compound & symmetry & system & method & remark & result & observed \\
\hline
Li4ZrTiN4 & P-3m1 & - & r2SCAN & - & shear modulus 122 GPa; Young's modulus 284 GPa & - \\
MgAg12Al3 & P4/mmm & - & r2SCAN & - & unscreened plasma energy of free electrons 7.73 eV; least unscreened plasma energy over polarisations 7.43 eV; plasmonic quality −ε1/ε2 at 633 nm 1.6; sunlight absorbed by an opaque piece 18 %; daylight through a 10 nm film 41 %; width of hyperbolic range 0.00 eV & - \\
Sr4SiGeO8 & F222 & +0.75% shear strain between [100] and [001] & r2SCAN & - & computed smallest direct gap 4.435 eV & - \\
C8H18N2O4 & C2/m & - & r2SCAN+D3(BJ) & doubtful & volume 8.0 Å³/atom & volume = 8.38 Å³/atom (298 K, diffraction) \\
RbBaCl3 & R3c & - & r2SCAN+rVV10 shifted to the HSE06 gap & - & refractive index at 589 nm (across c) 1.60; refractive index at 589 nm (along c) 1.59 & - \\
Sc4Ru2PdSn & R-3m & - & r2SCAN & - & wavelength (dip in reflectance) 620 nm; reflectance (dip in reflectance) 40 % & - \\
LaPt2Si3 & I4/mmm & - & r2SCAN & - & interband ε2 (3 eV) 13; interband ε2 (5 eV) 9.4 & - \\
Zr2InN (0001) on an InP (110) substrate & - & - & r2SCAN+rVV10 & this method failed a lab check: work of separation & work of separation 2.98 J/m² & - \\
TiNbRh2Cu & Ama2 & - & MACE-MPA-0 (machine-learned potential) & - & volume 15.7 Å³/atom & - \\
sodium tetrasulfide (NaS2) & I-42d & F_S, site 16e at 0.03 0.25 0.3 & DD-RSH-CAM & further charges may be stable & transition level above valence band (+1/0) 0.45 eV; transition level below conduction band (+1/0) 3.65 eV; transition level above valence band (0/-1) 1.91 eV; transition level below conduction band (0/-1) 2.18 eV & - \\
CsYCdSe3 & Cmcm & - & r2SCAN+rVV10 & - & bulk modulus 27 GPa & - \\
MoSeCl3 & C2/c & at 300 K & r2SCAN+U+rVV10 & - & lattice thermal conductivity within one 100 nm grain (a) 1.1 W/(m K); lattice thermal conductivity within one 100 nm grain (b) 0.58 W/(m K); lattice thermal conductivity within one 100 nm grain (c) 1.4 W/(m K) & - \\
Sc3Se & I-4 & - & r2SCAN & - & field gradient Vzz (Se) 2.32 ×10²¹ V/m²; field gradient's asymmetry (Se) 0.59 & - \\
V5P2N & Pbam & - & r2SCAN & - & resistivity times mean free path along worst axis 37.4 ×10⁻¹⁶ Ω m² & - \\
Cd2Si2AsSb3 & C2 & - & HSE06 & - & computed band gap 0.90 eV & - \\
Nb5Co4Ge & C2/m & - & r2SCAN & the magnetic order is undecided & largest atomic moment 1.94 μB; magnetisation 0.00 T; size of the spin polarisation at Fermi level 0.00 %; lead of parallel spins over the best other order -2 meV per magnetic atom & - \\
Na4IrSbO6 & C2 & - & HSE06 & - & computed least direct gap 3.04 eV; computed band gap with spin-orbit coupling 2.56 eV; computed least direct gap with spin-orbit coupling 2.79 eV & - \\
Rb2GdTbTe4 & P-3m1 & - & r2SCAN+rVV10 shifted to the HSE06 gap & 4f levels left out & computed onset above band gap 0.52 eV; onset of direct absorption at 10 per μm 2.83 eV; direct absorption at 589 nm 0.16 per μm; efficiency of an ideal solar cell 0.5 μm thick by direct absorption 12.7 % & - \\
Sc3Ir3Ge2Si & P-62m & - & r2SCAN & - & electrons per atom (filled shells, Ge 4p) 3.2; band centre from the Fermi level (filled shells, Ge 4p) -3.31 eV; electrons per atom (filled shells, Si 3p) 2.9; band centre from the Fermi level (filled shells, Si 3p) -4.73 eV & - \\
C14H16N2S & P-1 & - & HSE06 & - & computed least direct gap 4.15 eV; computed band gap with spin-orbit coupling 4.04 eV & - \\
As16Sb50Te34 glass & - & - & r2SCAN with HSE06's shift & a learned potential made the glass & refractive index at 1550 nm 5.555 & - \\
Si0.79Na0.21O1.685 glass & - & - & r2SCAN with HSE06's shift & a learned potential made the glass & computed Tauc gap 6.65 eV; refractive index at 633 nm 1.483 & - \\
digallium tritelluride (Ga2Te3) & Imm2 & - & PET-OMAD-S (machine-learned potential) & without LO-TO splitting & highest zone-center phonon frequency 223 cm-1 & - \\
CrSeI & Cmcm & - & r2SCAN + spin-orbit coupling & - & orbital moments (spins along a, Cr) 0.010 μB; orbital moments (spins along b, Cr) 0.014 μB; orbital moments (spins along b, Se) 0.005 μB & - \\
MgSiP2 & Pna21 & - & HSE06 & - & electronic permittivity 7.41; refractive index 2.72; birefringence 0.053; reflectance below the gap 0.214; electronic polarisability 13.6 Å³ per formula unit & MgSiP2 (I-42d): electronic permittivity = 7.622 (single crystal, along c, ellipsometry) \\
amorphous Ta50Ti35Pb15 oxide & - & - & r2SCAN+rVV10 & a learned potential made the glass & density 6.748 g/cm³; Young's modulus 79.6 GPa; mean coordination of the cations 5.77; mean bond length 2.071 Å; formation energy -2.96 eV/atom & - \\
thallium bismuth sulfide (TlBiS2) & R-3m & - & r2SCAN + spin-orbit coupling & The undoped crystal's own electrons and holes change the coefficient by 10 μV/K or more up to 10¹⁸ per cm³ at 300 K, up to 10¹⁹ at 600 K and up to 10¹⁹ at 900 K, and the second set's often at heavier doping and lower temperature too. Those values, of which some even have their sign reversed, hang on the gap, and on giving electrons and holes the same relaxation time. r2SCAN usually makes a gap too narrow. HSE06 gives these bands a gap of 0.27 eV & undoped carriers of each sign (300 K) 1e+17 per cm³; undoped carriers of each sign (600 K) 1.4e+18 per cm³; undoped carriers of each sign (900 K) 6.1e+18 per cm³ & - \\
AgAlP2S6 & C2 & hole transport & HSE06 + spin-orbit coupling & - & highest power factor over relaxation time (300 K) 14 ×10¹⁰ W/(m K² s); highest power factor over relaxation time (600 K) 25 ×10¹⁰ W/(m K² s); highest power factor over relaxation time (900 K) 30 ×10¹⁰ W/(m K² s) & - \\
BaAl(BO3)F2 & P-62c & neutral B vacancy, B-rich & r2SCAN & - & formation energy 10.28 eV & - \\
MgBeGe2As4 & I-4 & - & r2SCAN & - & bulk modulus 68 GPa & - \\
kesterite Ag2ZnSnTe4 & - & H_i, in the growth that favours it most & r2SCAN+rVV10 with HSE06 band edges & - & formation energy with Fermi level at valence band top (charge +1) 1.26 eV; formation energy with Fermi level at valence band top (charge -1) 2.46 eV & - \\
FeCo7 & Fm-3m & - & LAK & - & net magnetic moment 1.93 μB/atom & - \\